Simulation summary

1. Tm5Co4Ge10 [P4/mbm]: DFT (r2SCAN) atomic volume 17.2 Å^3/atom
2. BeBr2 [Ibam]: r2SCAN+rVV10 atomic volume 26.2 Å^3/atom [experiment: volume 26.77 Å³/atom (diffraction)]
3. MgSb2O4 [P42/mbc]: DFT (r2SCAN) atomic volume 15.4 Å^3/atom
4. YTiCo11 [Imm2]: DFT (r2SCAN) atomic volume 12.4 Å^3/atom
5. CuAu2NiIn [P3m1]: SevenNet-0 (machine-learned potential) atomic volume 18.0 Å^3/atom
6. Cs2Cu5Se4 [Cmcm]: DFT (r2SCAN) atomic volume 23.4 Å^3/atom
7. SrAg2S2 [I4/mmm]: optB88-vdW atomic volume 21.9 Å^3/atom
8. CaIr2P [I41/amd]: DFT (r2SCAN) atomic volume 17.3 Å^3/atom